DFT results

When a dilute Sn solute in Mn5SiB2 in I4/mcm is calculated with r2SCAN meta-GGA (remark: it replaces Si), the heat of solution at saturation is 1.97 eV, the change of volume is 12.7 Å³ per solute atom and the solute moment is -0.1 μB. In experiments on Sc2O3 (Ia-3), the bulk modulus is 189 GPa (powder, equation of state). We ran r2SCAN+rVV10 on cubic Sc2O3 in Ia-3 and found that its bulk modulus is 186 GPa. We ran r2SCAN+U on Li3Ni2SbO6 in C2/m (at 300 K) and found that its lattice thermal conductivity within one 100 nm grain (a) is 4.1 W/(m K), its lattice thermal conductivity within one 100 nm grain (b) is 4.0 W/(m K) and its lattice thermal conductivity within one 100 nm grain (c) is 2.6 W/(m K). When ordered CaSn0.5Ge0.5 in Amm2 is calculated with r2SCAN meta-GGA, the reflectance (450 nm) is 44 %, the reflectance (550 nm) is 47 %, the reflectance (633 nm) is 41 % and the reflectance (650 nm) is 39 %. We ran r2SCAN+rVV10 on MnCsAs in P4/nmm (at 300 kelvin) and found that its lattice thermal conductivity (a) is 3.8 W/(m K), its lattice thermal conductivity (b) is 3.8 W/(m K) and its lattice thermal conductivity (c) is 1.3 W/(m K). When ordered Hf0.5Zr0.5O2 in I41md is calculated with r2SCAN meta-GGA, the shear modulus is 67.0 GPa, the Young's modulus is 180 GPa, the Poisson ratio is 0.35, the density is 8.25 g/cm³, the hydrostatic bulk modulus is 187 GPa and the universal anisotropy index is 5.7. We ran r2SCAN+rVV10 on Rb2Tl3GaBr6 in C2/m and found that its electrons per atom (filled shells, Rb 4p) is 6.0, its band centre from the valence band top (filled shells, Rb 4p) is -10.00 eV, its electrons per atom (filled shells, Tl 6s) is 2.0, its band centre from the valence band top (filled shells, Tl 6s) is -3.86 eV, its electrons per atom (filled shells, Tl 6p) is 0.8 and its electrons per atom (filled shells, Ga 4s) is 1.9. When Mg5Sc7 in Cm is calculated with r2SCAN meta-GGA, the elastic constant (C11) is 81.9 GPa, the elastic constant (C12) is 46.7 GPa, the elastic constant (C13) is 15.4 GPa, the elastic constant (C22) is 80.6 GPa, the elastic constant (C23) is 21.2 GPa and the elastic constant (C33) is 108 GPa. We ran HSE06 hybrid DFT on BiSrSbB2O7 in R3 and found that its calculated band gap is 3.63 eV. When InVO4 in I41/amd is calculated with r2SCAN meta-GGA, the mean Bader basin volume (In) is 11.0 Å³, the mean Bader basin volume (V) is 7.3 Å³ and the mean Bader basin volume (O) is 13.8 Å³. When NiSbAsO6 in P-31c is calculated with r2SCAN+U, the energy of formation is -1.45 eV/atom. We ran r2SCAN+U on GaIn2CeCl6 in P21/c and found that its other spins edge below the valence band top is 0.68 eV and its other spins edge above the conduction band bottom is 0.72 eV. We ran HSE06 hybrid DFT on a P-for-Si substitution (P(Si)) in amorphous silicon-oxygen (33.3 at.% Si and 66.7 at.% O) (remark: this method missed its lab check; a learned potential made the glass; HSE06 spreads holes too much in silica) and found that its standard deviation over sites of the vertical level above valence band (charge 0 to +1) is 0.30 eV and its standard deviation over sites of the vertical level above valence band (charge -1 to 0) is 0.83 eV. We ran r2SCAN meta-GGA on Sm4Ge3S12 in R3c (at 300 kelvin) and found that its lattice thermal conductivity within one 100 nm grain (a) is 0.39 W/(m K), its lattice thermal conductivity within one 100 nm grain (b) is 0.39 W/(m K) and its lattice thermal conductivity within one 100 nm grain (c) is 0.71 W/(m K). When Ga2MgTe2Se2 in C2 is calculated with r2SCAN+rVV10, the electron mass (at 7° from a) is 0.27 m_e, the electron mass (at 7° from the normal to the ab plane) is 0.33 m_e and the electron mass (along b) is 0.34 m_e. When Th2CeSr3P6 in C2/m is calculated with r2SCAN+rVV10, the electrons per atom (filled shells, P 3p) is 4.2 and the band centre from the valence band top (filled shells, P 3p) is -1.24 eV. When WC-type RuB (+2% (10-10) biaxial strain) is calculated with PET-OMAD-S (machine-learned potential), the energy relative to the unstrained cell is 13.83 meV/atom and the mean in-plane stress, positive in tension is 11.23 GPa. When BeTe (F-43m) is measured, the smallest direct gap is 4.1 eV (zinc blende, 300 K, optical reflection). When B3 BeTe is calculated with r2SCAN meta-GGA, the calculated smallest direct gap is 4.040 eV. When Hg(ClO3)(OH) in Pbcm is calculated with r2SCAN and r2SCAN+rVV10, the static permittivity is 7.6. We ran PET-OMat-S (machine-learned potential) on In3AuAs2Te2 in P-4m2 and found that its lowest optical phonon at the zone centre (negative if imaginary) is 23.57 cm⁻¹. We ran r2SCAN+rVV10 on Re2OF8 in C2/m and found that its energy above hull is 90 meV/atom, its cohesive energy is 4.55 eV/atom, its density is 5.83 g/cm³ and its formation energy with spin-orbit coupling is -2.181 eV/atom. In experiments on ZrSe2 (P-3m1), the band gap is 1.18 eV. We ran GW (G0W0@HSE06) on ZrSe2 in P-3m1 (start: HSE06) and found that its calculated band gap is 0.94 eV. We ran r2SCAN+rVV10 with HSE06 band edges on the Zn(0001)–TiO2(001) (anatase structure) interface and found that its electron barrier is 0.07 eV. We ran r2SCAN meta-GGA on a neutral vacant Zr site (Va(Zr)) in CoZrSi in Pnma (under zirconium-rich conditions) and found that its unrelaxed formation energy is 4.39 eV and its change of net moment is -2.4 μB.